First-principles data

Ca2AlF7 in Pnma / HSE06 / calculated smallest direct gap: 9.67 eV
Ti3Si in No. 86, (121) surface plane / PBEsol / surface energy per unit area: 2.35 J/m²
Li2CaCeF8 in No. 82 / r2SCAN+rVV10 / calculated VBM–CBM gap: 3.10 eV
HfNb2Ge2 in No. 127 / r2SCAN / germanium 4p occupation number per atom: 2.8 / mean energy of the filled germanium 4p states measured from the Fermi level: -4.05 eV
Na4Y3InSe8 in No. 166 / r2SCAN+rVV10 / electric field gradient Vzz at Y: 1.05 ×10²¹ V/m² / ηQ(Y): 0.18 / electric field gradient Vzz at In: -0.64 ×10²¹ V/m² / ηQ(In): 0.00 / magnitude of the In quadrupole coupling constant: 11.9 MHz / highest NQR transition frequency for In: 1.98 MHz
Nb2O2IBr3 in No. 1, uniaxial strain ε = +2% along [010] / HSE06+D3(BJ) / min. optical phonon freq. at Γ (imag. as negative): 65.80 1/cm
Ca4MgRh in No. 15 / r2SCAN (remark: elastically unstable) / crystal density: 2.53 g cm⁻³
Ag24ReP23S24 in No. 1 / r2SCANh / formation energy: -0.15 eV atom⁻¹
FeVMoO7 in No. 2, (100) surface plane, terminated by O over O and Fe / r2SCAN+U / shift of the outer O atoms toward the vacuum, relative to the slab midplane: -0.06 Å
scheelite-type YbPO4 / r2SCAN / convex hull distance ΔE_hull: 66 meV atom⁻¹ / cohesive energy per atom: 5.81 eV atom⁻¹ / crystal density: 7.07 g cm⁻³ / formation energy E_f calculated with spin–orbit coupling (SOC): -3.001 eV atom⁻¹ [experimental value: YbPO4 (I41/amd): formation enthalpy = -1937 kJ/mol (powder, 298 K, oxide-melt drop solution calorimetry)]
BaSrMgS3 in No. 62 / r2SCAN+rVV10 / average Bader volume per Ba atom: 26.7 Å³ / average Bader volume per Sr atom: 19.3 Å³ / average Bader volume per Mg atom: 6.0 Å³ / average Bader volume per S atom: 34.5 Å³
amorphous magnesium-calcium-zirconium (45 at.% Mg, 36 at.% Ca and 19 at.% Zr) / r2SCAN (remark: a learned potential made the glass; the alloy has partly unmixed; this method failed its lab check) / κ_total(100 K): 2.29 W/(m K) / κ_total(150 K): 3.30 W/(m K) / κ_total(200 K): 4.28 W/(m K) / κ_total(250 K): 5.25 W/(m K) / κ_total(400 K): 8.18 W/(m K) / κ_total(500 K): 10.2 W/(m K)